vdW-DF-cx run on beta-AuTi3 in Pm-3n, No. 223 finished: cell volume per atom = 16.1 Å³/atom [experiment: volume 16.54 Å³/atom (diffraction)]
DFT-r2SCAN run on ZnBeS2 in I-42d finished: Δa/a (%) per 1% ΔV/V = 0.32, Δc/c0 in percent at a ΔV/V0 of 1% = 0.36